First-principles data

HSE06+D3 run on MgSiO3 [P21/m] finished: lowest zone-center optical phonon frequency (negative if imaginary) = 109.7 cm⁻¹
DFT-PBEsol run on In2BP3 [Imm2] finished: lowest zone-center optical phonon frequency (negative if imaginary) = 59.67 cm⁻¹
DFT-PBEsol run on emplectite (CuBiS2), at 1.5 GPa finished: lowest zone-center optical phonon frequency (negative if imaginary) = 24.42 cm⁻¹, average κ_L at 300 K = 2.930 W/(m K), directionally averaged lattice thermal conductivity at 300 K without isotope scattering = 2.937 W/(m K); vs measured: CuBiS2 (Pnma) at ambient pressure: thermal conductivity 0.5 W/(m K) (300 K)
SevenNet-0 (machine-learned potential) run on AgIn2AsS2 [I-4m2] finished: lowest zone-center optical phonon frequency (negative if imaginary) = 32.12 cm⁻¹